r²SCAN+rVV10 run on MgRb3Ge2Br9 (space group P-3m1, #164) finished: volume = 31.8 Å³/atom
PET-OMat-S (machine-learned potential) run on Ta2Nb2Mn3Fe (space group Pmm2), 2 + 2 superlattice finished: volume = 14.4 Å³/atom
r²SCAN run on V2O (space group P21/c, #14) finished: volume = 10.6 Å³/atom
r²SCAN run on Au4Rh2Co2Mn5Si (space group Cmmm, #65) finished: volume = 14.4 Å³/atom
r²SCAN run on Pd3Sr2Ge (space group R-3m, #166) finished: volume = 20.4 Å³/atom
LDA run on YVS4 (space group I41/amd) finished: volume = 22.5 Å³/atom
r²SCAN run on Zn2Ag2Y (space group C2/m, #12) finished: volume = 18.7 Å³/atom
r²SCAN run on Rh6CoMo5 (space group Immm, #71) finished: volume = 14.2 Å³/atom
PBEsol run on Ag2ScInS4 (space group I-4) finished: volume = 23.5 Å³/atom
HSE06 run on ThMn12-type Be12Ti finished: volume = 8.5 Å³/atom
r²SCAN run on Sn6PbCe2La (space group Cmmm, #65) finished: volume = 28.4 Å³/atom
r²SCAN run on Fe2Ta11Se8 (space group Pnnm) finished: volume = 19.5 Å³/atom
PBEsol run on ordered GaSe0.5S0.5 (space group P2/m, #10), ε_[010] = +0.5%, uniaxial finished: volume = 21.1 Å³/atom
r²SCAN run on ordered MgMnS1.5Te0.5 (space group Pm, #6) finished: volume = 21.7 Å³/atom
r²SCAN run on Ca3Sc2Se6O18 (space group R-3c, #167) finished: volume = 14.8 Å³/atom
r²SCAN run on Pu2GdH8 (space group Immm, #71) finished: volume = 10.2 Å³/atom
r²SCAN run on CaRb2Cl2I2 (space group I4/mmm, #139), under 6 GPa pressure finished: volume = 31.2 Å³/atom
MACE-MPA-0 (machine-learned potential) run on Na2SnCl4I2 (space group I4/mmm) finished: volume = 31.7 Å³/atom
r²SCAN+rVV10 run on Rb2SrPb2S4 (space group C2/m) finished: volume = 31.1 Å³/atom
r²SCAN run on PtSc (space group R-3m, #166) finished: volume = 19.3 Å³/atom; vs measured: PtSc (Pm-3m): volume 17.48 Å³/atom (diffraction)
r²SCAN+rVV10 run on C24H20Cd2Cl2N12O2 (space group P-1, #2) finished: volume = 11.3 Å³/atom
r²SCAN run on GaSc2O4 (space group Pc, #7) finished: volume = 12.7 Å³/atom
WC run on Ca4S3Se (space group P4/mmm), at 0.5 GPa finished: volume = 23.0 Å³/atom
HSE06 run on Sr2Mg3O5 (space group Immm), +1.6% uniaxial strain along [001] finished: volume = 13.0 Å³/atom
r²SCAN+rVV10 run on CuGeSe3 (space group P21/m, #11) finished: volume = 23.7 Å³/atom
r²SCAN run on Ga3RhMg4 (space group Pmm2, #25) finished: volume = 17.9 Å³/atom
r²SCAN run on EuCaLi4Ge2 (space group Pmm2, #25) finished: volume = 21.5 Å³/atom
r²SCAN run on Cu2Ca3O5 (space group Immm, #71) finished: volume = 12.1 Å³/atom
PET-OMat-S (machine-learned potential) run on ordered Ga0.5Al0.5N (space group R3m, #160), ε_[11-20] = +1%, uniaxial finished: volume = 11.3 Å³/atom
rev-vdW-DF2 run on TiSn2Pt2Se10 (space group P3m1), +2.4% uniaxial strain along [1-100] finished: volume = 23.3 Å³/atom
r²SCAN+rVV10 run on UMn2Na2Se6 (space group C2/m, #12) finished: volume = 24.3 Å³/atom
HSE06 run on CuNiRhSc (space group F-43m, #216) finished: volume = 13.9 Å³/atom